Simulation summary

With DFT (r2SCAN), we obtain for KV$_{3}$O$_{6}$(SeO$_{3}$)$_{2}$ (space group P6$_{3}$) an atomic volume of 14.0 A^3/atom. Experiment gives it a volume of 13.91 Å³/atom (298 K, diffraction).
Calculations on ordered Sc$_{0.5}$In$_{0.5}$N (space group Pmn2$_{1}$) with PET-OMAD-S (machine-learned potential) yield an atomic volume of 14.8 A^3/atom.
Calculations on Zr$_{4}$Ag$_{3}$Pd$_{5}$Sn$_{4}$ (space group P$\bar{4}$3m) with PET-OMat-S (machine-learned potential) yield an atomic volume of 18.8 A^3/atom.
With DFT (r2SCAN), we obtain for CaIn$_{2}$Ge (space group P4/mmm) an atomic volume of 23.8 A^3/atom.
Calculations on Sc4Ag4Te7Se (space group R3m) with PET-OMAD-S (machine-learned potential) yield an atomic volume of 25.3 A^3/atom.
Calculations on Ti$_{2}$AlN MAX phase with r2SCAN-L yield an atomic volume of 13.0 A^3/atom.
With PET-OMat-S (machine-learned potential), we obtain for GeTe$_{2}$ (space group I$\bar{4}$2d) (remark: doubtful: it relaxed to a cell whose proportions differ from the given one's by over 8%) an atomic volume of 37.1 A^3/atom.
Calculations on V2CrFe (space group P4/mmm) with DFT (r2SCAN) yield an atomic volume of 12.7 A^3/atom.
With DFT (r2SCAN), we obtain for Cu5SnO4(BO3)2 (space group P21/c) an atomic volume of 10.4 A^3/atom.
With DFT (r2SCAN), we obtain for La$_{2}$PdCu$_{3}$Ge$_{4}$ (space group P$\bar{4}$m2) an atomic volume of 18.5 A^3/atom.
Calculations on Rb$_{2}$PmHoS$_{4}$ (space group P2/m) with r2SCAN+rVV10 yield an atomic volume of 27.6 A^3/atom.
Calculations on AlB2-type YSi$_{2}$ with vdW-DF-cx yield an atomic volume of 18.8 A^3/atom. When it is measured, the volume is 17.71 Å³/atom (diffraction).